Gd₂AlGe₆ (#12) by r2SCAN meta-GGA → E_above_hull 30 meV atom⁻¹, crystal binding energy relative to isolated atoms 4.32 eV atom⁻¹, electronic DOS g(E_F) 0.25 per eV per atom, Sommerfeld constant without mass enhancement 5.40 mJ/(mol K²), ρ_calc 7.01 g/cc
LaMnAs₂ (#129) by r2SCAN meta-GGA → E_above_hull 96 meV atom⁻¹, crystal binding energy relative to isolated atoms 4.27 eV atom⁻¹, electronic DOS g(E_F) 0.38 per eV per atom, Sommerfeld constant without mass enhancement 3.56 mJ/(mol K²), ρ_calc 6.47 g/cc
Zr₂TaMoC₄ (#10) by PBEsol+DMFT → electronic specific heat coefficient 6.088 mJ/(mol K²)
Mo4Au3O12 (Im-3) by PBEsol+DMFT → electronic specific heat coefficient 18.64 mJ/(mol K²)
CsReCl6 (C2/c) by r2SCAN+rVV10 → E_above_hull 1 meV atom⁻¹, crystal binding energy relative to isolated atoms 3.40 eV atom⁻¹, electronic DOS g(E_F) 0.63 per eV per atom, Sommerfeld constant without mass enhancement 11.76 mJ/(mol K²), ρ_calc 4.09 g/cc, energy of formation including the spin-orbit interaction -1.317 eV atom⁻¹
Zr3SiO8 (I-42m) by r2SCAN, harmonic → first phonon band gap edge ratio from r2SCAN (upper/lower, 1 when there is no gap) 1.03, r2SCAN ZPE 78.6 meV atom⁻¹, harmonic vibrational entropy at 298 K from r2SCAN 191 J/(mol K)
ZnGaSn (#107) by r2SCAN meta-GGA → E_above_hull 217 meV atom⁻¹, crystal binding energy relative to isolated atoms 2.31 eV atom⁻¹, electronic DOS g(E_F) 0.37 per eV per atom, Sommerfeld constant without mass enhancement 2.64 mJ/(mol K²), ρ_calc 6.96 g/cc, energy of formation including the spin-orbit interaction 0.220 eV atom⁻¹
GaAs (#194) by PET-OMAD-S (machine-learned potential) → lowest optical-branch frequency at the BZ center (negative for an imaginary mode) 87.93 cm⁻¹, mean linear thermal expansivity at room temperature 11.70 ppm/°C, linear thermal expansion coefficient perpendicular to the c axis at room temperature 2.615 ppm/°C, linear thermal expansion coefficient parallel to the c axis at room temperature 29.88 ppm/°C, mean Gruneisen parameter ⟨γ⟩ (300 K) 1.238, heat capacity at constant pressure (300 K) 49.16 J/(mol K) [measured: GaAs (F-43m): linear thermal expansion coefficient 5.73 10⁻⁶/K (295 K), linear thermal expansion coefficient 5.8 10⁻⁶/K (300 K), Grüneisen parameter 0.75 (high-temperature value, thermal expansion); GaAs (zincblende, F-43m): linear thermal expansion coefficient 5.9 10⁻⁶/K (300 K), heat capacity 50.6 J/(mol K) (300 K)]
SrZnMn(PO₄)₂ (#2) by r2SCAN+U → vibrational entropy S_vib at T = 50 K 18 J/(mol K), vibrational entropy S_vib at T = 100 K 68 J/(mol K), vibrational entropy S_vib at T = 200 K 165 J/(mol K), vibrational entropy S_vib at T = 298 K 246 J/(mol K), vibrational entropy S_vib at T = 600 K 426 J/(mol K), vibrational entropy S_vib at T = 1000 K 578 J/(mol K)
InS (#12) by r2SCAN+rVV10 → vibrational entropy S_vib at T = 50 K 10.8 J/(mol K), vibrational entropy S_vib at T = 100 K 26.6 J/(mol K), vibrational entropy S_vib at T = 200 K 52.4 J/(mol K), vibrational entropy S_vib at T = 298 K 70.2 J/(mol K), vibrational entropy S_vib at T = 600 K 103.8 J/(mol K), vibrational entropy S_vib at T = 1000 K 129.0 J/(mol K) [measured: InS (Pnnm): standard entropy 67 J/(mol K) (298.15 K)]
Sr₃CuSn₃ (#12) by r2SCAN meta-GGA → E_above_hull 43 meV atom⁻¹, crystal binding energy relative to isolated atoms 3.36 eV atom⁻¹, electronic DOS g(E_F) 0.29 per eV per atom, Sommerfeld constant without mass enhancement 4.83 mJ/(mol K²), ρ_calc 5.32 g/cc, energy of formation including the spin-orbit interaction -0.641 eV atom⁻¹
Y₂AuZn₂ (#12) by r2SCAN meta-GGA → E_above_hull 83 meV atom⁻¹, crystal binding energy relative to isolated atoms 3.49 eV atom⁻¹, electronic DOS g(E_F) 0.79 per eV per atom, Sommerfeld constant without mass enhancement 9.30 mJ/(mol K²), ρ_calc 7.70 g/cc, energy of formation including the spin-orbit interaction -0.591 eV atom⁻¹
Pd8NiPt (Cmmm) by PBEsol+DMFT → electronic specific heat coefficient 62.18 mJ/(mol K²)
La₃Ni₄Ga₂ (#12) by r2SCAN meta-GGA → E_above_hull 18 meV atom⁻¹, crystal binding energy relative to isolated atoms 4.49 eV atom⁻¹, electronic DOS g(E_F) 0.78 per eV per atom, Sommerfeld constant without mass enhancement 16.65 mJ/(mol K²), ρ_calc 7.46 g/cc
CuAu₂ZnGa (#11) by r2SCAN meta-GGA → E_above_hull 60 meV atom⁻¹, crystal binding energy relative to isolated atoms 3.14 eV atom⁻¹, electronic DOS g(E_F) 0.23 per eV per atom, Sommerfeld constant without mass enhancement 2.75 mJ/(mol K²), ρ_calc 12.9 g/cc, energy of formation including the spin-orbit interaction -0.141 eV atom⁻¹
Ag₃RhF₇ (#8) by r2SCAN meta-GGA → E_above_hull 21 meV atom⁻¹, crystal binding energy relative to isolated atoms 3.30 eV atom⁻¹, electronic DOS g(E_F) 0.57 per eV per atom, Sommerfeld constant without mass enhancement 14.9 mJ/(mol K²), ρ_calc 6.06 g/cc